Simulation summary

rhombohedral B<sub>2</sub>KO<sub>6</sub>Ta (R-3) by r²SCAN -> density 4.47 g/cm³, energy above competing phases 10 meV/atom, cohesive energy 6.59 eV/atom
tetragonal Cl<sub>6</sub>Cs<sub>2</sub>HgMn (P4/mbm) by r²SCAN -> density 4.15 g/cm³, energy above competing phases 11 meV/atom, cohesive energy 2.98 eV/atom
LiNi2Be (Fm-3m) by r²SCAN -> volume 9.3 Å³/atom
rhombohedral Al<sub>2</sub>O<sub>6</sub>SrZr (R32), at 6 GPa by HSE06 -> calculated band gap 5.08 eV
trigonal Be<sub>6</sub>F<sub>30</sub>K<sub>8</sub>Li<sub>6</sub>Si (P3) by r2SCAN+rVV10 -> net magnetic moment 0.00 μB/atom
GaAlO3 (R3m) by PBEsol -> static dielectric constant 13.2
TlSnS (P-3m1) by r2SCAN+rVV10 -> formation energy -0.27 eV/atom
O3-NaO<sub>2</sub>Sc, at 4 GPa by PBEsol (remark: doubtful; without LO-TO splitting) -> highest zone-center phonon frequency 546 cm-1
Cu3Mn3O8 (C2/m) by r²SCAN -> density 5.70 g/cm³, energy above competing phases -5 meV/atom, cohesive energy 4.67 eV/atom, states at Fermi level 0.03 per eV per atom
tetragonal Pd<sub>4</sub>Si<sub>4</sub>W<sub>5</sub> (I4/m) by PBE -> net magnetic moment 0.00 μB/atom
SrO (P63/mmc) by the Bethe-Salpeter equation (on r2SCAN's bands) -> binding energy of the lowest singlet exciton by the Bethe-Salpeter equation 0.462 eV, height of the first bright exciton above the lowest singlet 0.000 meV, total oscillator strength of the first bright exciton 0.45 per nm³, best-polarised oscillator strength of the first bright exciton 1.4 per nm³, height of the lowest singlet exciton above the lowest triplet 29.8 meV
CsCl-type sodium chloride by r²SCAN -> formation energy -1.94 eV/atom; vs expt.: NaCl (Fm-3m): formation enthalpy = -411 kJ/mol, or -2.13 eV/atom (298 K, bomb calorimetry)
cubic CdS<sub>4</sub>Sc<sub>2</sub> (Fd-3m), temperature: 300 by PET-OMAD, anharmonic (SCPH), static frequency at 300 K, on a structure that the potential relaxed and DFT didn't -> static frequency of the lowest optical mode at Γ at 300 K by SCPH in a learned potential 79 cm⁻¹
Re7Os2B3 (P-6m2) by r²SCAN -> density 18.97 g/cm³, energy above competing phases 38 meV/atom, cohesive energy 7.49 eV/atom, states at Fermi level 0.47 per eV per atom
monoclinic lithium metaborate by HSE06 -> calculated least direct gap 7.43 eV; vs expt.: optical gap = 7.56 eV (vacuum-UV transmission cutoff)
hexagonal barium sulfide (P6<sub>3</sub>/mmc), wurtzite input cell by LDA -> static dielectric constant 8.5; vs expt.: BaS (Fm-3m): static permittivity = 11.3
SrCaO2 (R-3m) by r2SCAN+rVV10 -> volume 15.3 Å³/atom
rhombohedral LiPt (R-3m) by the RPA on formation and cohesion (on PBEsol's orbitals) -> formation energy by the RPA -0.58 eV per atom
RbO3Br (R3m) by HSE06@PBE -> calculated band gap 5.24 eV
NaPaXe2Br6 (Fm-3m) by r2SCAN+rVV10 -> bulk modulus 13 GPa
orthorhombic BaS<sub>3</sub>Sn (Pnma) by HSE06+D3 -> formation energy -1.39 eV/atom
rhombohedral Mg<sub>4</sub>MnO<sub>5</sub> (R-3m) by r2SCAN+U -> density 4.00 g/cm³, energy above competing phases 11 meV/atom
rhombohedral LiMoN<sub>2</sub> (R-3m) by r²SCAN -> calculated band gap 0.00 eV
K3Au3As2 (R-3m) by HSE06 -> calculated least direct gap 1.61 eV
cubic GaLi<sub>2</sub>Zn (F-43m) by r2SCAN+rVV10 -> density 4.40 g/cm³, energy above competing phases -7 meV/atom, cohesive energy 2.31 eV/atom, states at Fermi level 0.22 per eV per atom
rhombohedral K<sub>4</sub>N<sub>3</sub>P (R3) by r2SCAN+rVV10 -> density 2.40 g/cm³, energy above competing phases 14 meV/atom, cohesive energy 3.13 eV/atom
hexagonal MnPtZn (P6<sub>3</sub>/mmc) by r²SCAN -> largest atomic moment 4.07 μB, magnetisation 0.00 T, size of the spin polarisation at Fermi level 0.0 %, lead of parallel spins over the best other order -55 meV per magnetic atom
cubic InPt<sub>2</sub>Zr (Fm-3m) by r²SCAN -> net magnetic moment 0.00 μB/atom
cubic CaPd (Pm-3m), lattice parameters set to CaCd values by PET-MAD-S 1.6 (machine-learned potential) -> bulk modulus 17 GPa
rhombohedral CaH<sub>3</sub>Li (R-3c) by HSE06 -> calculated least direct gap 3.54 eV
orthorhombic boron nitride (Fmm2) by GW (G₀W₀@PBEsol) -> calculated smallest direct gap 6.232 eV; vs expt.: BN (hexagonal (layered), P63/mmc): smallest direct gap = 6.42 eV (film, 300 K, photocurrent excitation spectroscopy)
monoclinic NaO<sub>6</sub>RuSrTc (P2<sub>1</sub>) by r²SCAN -> net magnetic moment 0.00 μB/atom